Calculated properties

cubic Sr4Rh7P6 in Im-3m by r2SCAN => rigidity modulus 55.1 GPa, E 139 GPa, Poisson ratio (ν) 0.26, ρ 6.91 g/cm^3, modulus of hydrostatic compression 95.6 GPa, universal anisotropy factor A_U 0.91
orthorhombic ferrous selenate in Cmcm by r²SCAN+U => rigidity modulus 35.8 GPa, E 90.9 GPa, Poisson ratio (ν) 0.27, ρ 4.36 g/cm^3, modulus of hydrostatic compression 60.2 GPa, universal anisotropy factor A_U 0.76
monoclinic Zr8C2N3 in C2/m by r2SCAN => rigidity modulus 96.2 GPa, E 245 GPa, Poisson ratio (ν) 0.27, ρ 6.64 g/cm^3, modulus of hydrostatic compression 181 GPa, universal anisotropy factor A_U 0.23
orthorhombic ZrVP in Pnma by r2SCAN => rigidity modulus 115 GPa, E 286 GPa
tetragonal BaMg2In2 in P4/nmm by r2SCAN => rigidity modulus 18.7 GPa, E 47.6 GPa, Poisson ratio (ν) 0.27, ρ 4.62 g/cm^3, modulus of hydrostatic compression 34.8 GPa, universal anisotropy factor A_U 0.28
hexagonal Ca2V3O8 in P63 by r²SCAN+U => rigidity modulus 27.9 GPa, E 77.9 GPa, Poisson ratio (ν) 0.40, ρ 3.71 g/cm^3, modulus of hydrostatic compression 123 GPa, universal anisotropy factor A_U 1.0
ZrZn2Sb in I-4m2 by r2SCAN => rigidity modulus 64.5 GPa, E 159 GPa, Poisson ratio (ν) 0.24, ρ 7.69 g/cm^3, modulus of hydrostatic compression 101 GPa, universal anisotropy factor A_U 0.64
double perovskite strontium copper tungstate by r²SCAN+U => rigidity modulus 59 GPa, E 155 GPa
monoclinic potassium neodymium tetraphosphate in P21 by r2SCAN => rigidity modulus 36.6 GPa, E 87.7 GPa, Poisson ratio (ν) 0.20, ρ 3.34 g/cm^3, modulus of hydrostatic compression 47.7 GPa, universal anisotropy factor A_U 0.38 [observed: density 3.38 g/cm³ (monoclinic, from lattice constants)]
Ni2TiIn in Fm-3m by r2SCAN => rigidity modulus 52 GPa, E 141 GPa
tetragonal SrIr2GeSi in I4mm by r2SCAN => rigidity modulus 82.2 GPa, E 197 GPa, Poisson ratio (ν) 0.20, ρ 10.3 g/cm^3, modulus of hydrostatic compression 98.7 GPa, universal anisotropy factor A_U 0.69
FePt2Cu in I4/mmm by r2SCAN => rigidity modulus 83.7 GPa, E 223 GPa, Poisson ratio (ν) 0.33, ρ 15.5 g/cm^3, modulus of hydrostatic compression 221 GPa, universal anisotropy factor A_U 1.1 [observed: FePt2Cu (tulameenite, P4/mmm): density 15.21 g/cm³ (calculated from X-ray cell)]
orthorhombic La2ScRhPd2Sn3 in Amm2 by r2SCAN => rigidity modulus 36.9 GPa, E 98.2 GPa, Poisson ratio (ν) 0.33, ρ 8.19 g/cm^3, modulus of hydrostatic compression 96.4 GPa, universal anisotropy factor A_U 0.57
orthorhombic Sc2GaAl3 in Pmm2 by r2SCAN => rigidity modulus 72.5 GPa, E 172 GPa, Poisson ratio (ν) 0.18, ρ 3.71 g/cm^3, modulus of hydrostatic compression 89.6 GPa, universal anisotropy factor A_U 0.20
tetragonal SrPt2ZnIn in I-4m2 by r2SCAN => rigidity modulus 24.0 GPa, E 66.4 GPa, Poisson ratio (ν) 0.38, ρ 10.2 g/cm^3, modulus of hydrostatic compression 90.8 GPa, universal anisotropy factor A_U 0.21
MnSc6O12 in R-3 by r²SCAN+U => rigidity modulus 91.6 GPa, E 237 GPa, Poisson ratio (ν) 0.29, ρ 4.12 g/cm^3, modulus of hydrostatic compression 189 GPa, universal anisotropy factor A_U 0.11
La12Cu6O25 in C2 by r2SCAN => rigidity modulus 65.7 GPa, E 171 GPa, Poisson ratio (ν) 0.30, ρ 7.10 g/cm^3, modulus of hydrostatic compression 145 GPa, universal anisotropy factor A_U 0.36
monoclinic Al2Si2O7 in C2/m by r2SCAN => rigidity modulus 76 GPa, E 202 GPa
hexagonal La2PdPtP2 in P-6m2 by r2SCAN => rigidity modulus 48.3 GPa, E 127 GPa, Poisson ratio (ν) 0.32, ρ 8.38 g/cm^3, modulus of hydrostatic compression 113 GPa, universal anisotropy factor A_U 0.12
cubic Sr2PtZrO6 in Fm-3m by r2SCAN => rigidity modulus 91.3 GPa, E 234 GPa, Poisson ratio (ν) 0.28, ρ 7.03 g/cm^3, modulus of hydrostatic compression 181 GPa, universal anisotropy factor A_U 0.78
tetragonal Y2FeAlC in P4/mmm by r2SCAN => rigidity modulus 59.5 GPa, E 147 GPa, Poisson ratio (ν) 0.24, ρ 4.82 g/cm^3, modulus of hydrostatic compression 92.2 GPa, universal anisotropy factor A_U 1.3
orthorhombic Zr6ZnIn5 in Cmmm by r2SCAN => rigidity modulus 49.8 GPa, E 128 GPa, Poisson ratio (ν) 0.29, ρ 7.69 g/cm^3, modulus of hydrostatic compression 101 GPa, universal anisotropy factor A_U 1.3
monoclinic Hg2P2Se6 in C2/c by r²SCAN+rVV10 => rigidity modulus 13.3 GPa, E 34.1 GPa, Poisson ratio (ν) 0.28, ρ 6.11 g/cm^3, modulus of hydrostatic compression 23.2 GPa, universal anisotropy factor A_U 2.5 [observed: density 6.05 g/cm³ (monoclinic, directly measured, not X-ray), bulk modulus 29.7 GPa (synchrotron powder XRD in a diamond anvil cell at room temperature)]
cubic Zr4CoPd4Sn4 in P-43m by r2SCAN => rigidity modulus 58 GPa, E 151 GPa
Fe2VO5 in Cmc21 by r²SCAN+U => rigidity modulus 72 GPa, E 190 GPa
tetragonal Y4BiTe3 in I4/mmm by r²SCAN+rVV10 => rigidity modulus 31.2 GPa, E 80.9 GPa, Poisson ratio (ν) 0.30, ρ 6.68 g/cm^3, modulus of hydrostatic compression 66.6 GPa, universal anisotropy factor A_U 3.8
orthorhombic YFe2GeC in Cmcm by r2SCAN => rigidity modulus 77.1 GPa, E 194 GPa, Poisson ratio (ν) 0.26, ρ 6.67 g/cm^3, modulus of hydrostatic compression 136 GPa, universal anisotropy factor A_U 0.32
trigonal HgGeSe in P3m1 by r²SCAN+rVV10 => rigidity modulus 6.5 GPa, E 17.8 GPa, Poisson ratio (ν) 0.37, ρ 7.14 g/cm^3, modulus of hydrostatic compression 20.2 GPa, universal anisotropy factor A_U 12
CsSrF3 in Pm-3m by r2SCAN => rigidity modulus 22.0 GPa, E 56.7 GPa, Poisson ratio (ν) 0.29, ρ 4.26 g/cm^3, modulus of hydrostatic compression 45.0 GPa, universal anisotropy factor A_U 1.5
trigonal SnAs4Se7 in P-3m1 by r²SCAN+rVV10 => rigidity modulus 26.0 GPa, E 64.3 GPa, Poisson ratio (ν) 0.24, ρ 5.70 g/cm^3, modulus of hydrostatic compression 36.8 GPa, universal anisotropy factor A_U 1.4
Hf3ZrC2Sb2 in P3m1 by r2SCAN => rigidity modulus 61.8 GPa, E 163 GPa, Poisson ratio (ν) 0.32, ρ 10.6 g/cm^3, modulus of hydrostatic compression 150 GPa, universal anisotropy factor A_U 1.9
hexagonal gadolinium oxysulphide in P-3m1 by r2SCAN => rigidity modulus 65.7 GPa, E 167 GPa, Poisson ratio (ν) 0.27, ρ 7.33 g/cm^3, modulus of hydrostatic compression 121 GPa, universal anisotropy factor A_U 0.10 [observed: density 7.3 g/cm³ (Tb-activated phosphor)]